| Formula | Space group | Case | Functional | Result | experiment |
|---|---|---|---|---|---|
| Au$_{2}$Re$_{3}$Se$_{6}$ | C2/c | H interstitial (H$_{i}$) | the study of a defect (r²SCAN, against HSE06's band edges) | defect formation energy at mid-gap under the most favorable growth conditions 1.45 eV; H⁺ interstitial formation energy at the valence band edge 0.85 eV | - |
| Sr$_{2}$GaTaO$_{6}$ | P4/mcc | - | SevenNet-l3i5 (machine-learned potential) | volume 12.8 Å3/atom | Sr2GaTaO6 (I4/m): volume = 12.27 Å³/atom (298 K, diffraction) |
| YZnPb | F$\bar{4}$3m | - | DFT-PBEsol | mean density of states in a window of roughly ±0.2 eV centred on E$_{F}$ 0.606 states/eV per atom; ⟨v$_{F}$⟩ 5.697 10⁵ m/s; shear modulus (VRH average) 16.37 GPa; E$_{Hill}$ 44.86 GPa; elastic stiffness constant C$_{11}$ 92.85 GPa; elastic stiffness constant C$_{12}$ 40.09 GPa | - |
| Ta2MoReSe2 | P4mm | - | DFT-PBE | ρ 11.62 g cm⁻³; energy above the convex hull of competing phases 287 meV atom⁻¹; cohesive energy (E$_{coh}$) 6.21 eV/atom; DOS at E$_{F}$ 0.85 per eV per atom | - |
| zincite (ZnO) | - | at 2.5 GPa | DFT-PBE | hole effective mass (harmonic mean over directions) 0.484 mₑ | ZnO (wurtzite, P63mc) at ambient pressure: hole mass = 0.59 m_e (single value) |
| Li$_{3}$PdH$_{3}$ | P4/mmm | - | DFT-r2SCAN | ρ$_{el}$-ph (T = 300 K, lowest-resistivity direction) 10.90 μΩ·cm; ratio of the largest to the smallest principal resistivity 100.15; electrical resistivity due to phonon scattering at 77 K, calculated with Ziman's formula and the r2SCAN functional 1.10 μΩ·cm; r2SCAN phonon-limited TCR at 300 K 0.583 % per K; r2SCAN Drude scattering time τ at 300 K 48.2 fs; intraband plasma energy at the r2SCAN level 2.50 eV | - |
| half-Heusler ScPtSb | - | - | PET-OMat-S (machine-learned potential) | lattice thermal conductivity at 300 K, averaged over x, y and z 11.09 W m-1 K-1; average lattice thermal conductivity of the isotopically pure crystal at 300 K 11.16 W m-1 K-1 | - |
| beta-Ag$_{2}$CdI$_{4}$ | I$\bar{4}$ | - | DFT-r2SCAN | ρ 5.19 g cm⁻³; energy above the convex hull of competing phases -1 meV atom⁻¹; cohesive energy (E$_{coh}$) 2.18 eV/atom | - |
| CoNi$_{3}$As$_{4}$ | P6$_{3}$/mmc | - | DFT-r2SCAN | volume 13.9 Å3/atom | - |
| LuZnSi | P$\bar{6}$m2 | - | DFT-PBEsol | volume 17.9 Å3/atom | - |
| IrCuAl | P3m1 | - | SevenNet-0 (machine-learned potential) | lowest q = 0 optical phonon frequency ν$_{opt}$ (minus sign if imaginary) 73.78 1/cm | - |
| Sc$_{4}$AlBN$_{6}$ | P3m1 | - | DFT-r2SCAN | theoretical E$_{g}$^dir 2.611 eV | - |